Crystal  Symmetry  Case  lab value  Method  Volume [Å³/atom]
ordered ZnGa$_{0.5}$Al$_{0.5}$  C2/m  (001)-plane biaxial strain: +2.4%  -  HSE06  17
AgInZrS$_{4}$  P4$_{1}$22  -  -  r2SCAN+rVV10  22
NaMgSb  P4/nmm  -  volume 27.57 Å³/atom (diffraction)  HSEsol  27
MgNi$_{2}$Ga$_{5}$  Immm  -  -  r2SCAN  16
Ti$_{5}$Mo$_{3}$  Pmm2  -  -  r2SCAN  16
Sc$_{0.733}$Sr$_{0.267}$Ge  Cmcm  configurationally random alloy  -  r2SCAN  21
HfGa2  Cmcm  -  HfGa2 (I41/amd): volume 17.36 Å³/atom (diffraction)  MACE-MPA-0 (machine-learned potential)  18
Fe3B  Cmcm  -  -  r2SCAN  10
CaScS$_{2}$  R$\bar{3}$m  -  -  r2SCAN  20
russellite BWO  -  -  volume 13.55 Å³/atom (diffraction)  PBEsol  14
HfZr$_{2}$S$_{3}$Te$_{3}$  Cm  -  -  rev-vdW-DF2  26
potassium lead hexanitronickelate(II)  Fm$\bar{3}$  -  volume 13.45 Å³/atom (diffraction)  r2SCAN+U  13
MgScCu$_{4}$  F$\bar{4}$3m  -  -  r2SCAN  14
SnCd$_{3}$S$_{2}$Se$_{2}$  R3m  -  -  PBEsol  22
Fe$_{4}$Pt$_{2}$Pd$_{2}$Ni  C2/m  -  -  PET-OMat-S (machine-learned potential)  14
RbScS$_{2}$  P6$_{3}$/mmc  -  RbScS2 (R-3m): volume 23.98 Å³/atom (293 K, diffraction)  HSE06  24
RhAg2  I4/mmm  -  -  HSEsol  16
Pb$_{2}$SnSeTe$_{2}$  Imm2  -  -  r2SCAN+rVV10  32
LaIrPd  Imma  +3% biaxial strain in the (001) plane  -  CHGNet 0.3.0 (machine-learned potential)  20
Cs$_{2}$Hg$_{3}$Ti$_{2}$S$_{8}$  P$\bar{1}$  -  -  r2SCAN+rVV10  28
ScIr$_{3}$B$_{2}$  P6/mmm  -  -  PET-OMat-S (machine-learned potential)  13
LaAuZn  P6$_{3}$/mmc  -  -  r2SCAN  23
Pb4CdSnS6  P-3m1  -  -  r2SCAN  25
GeTe2  P-3m1  -  -  r2SCAN+rVV10  27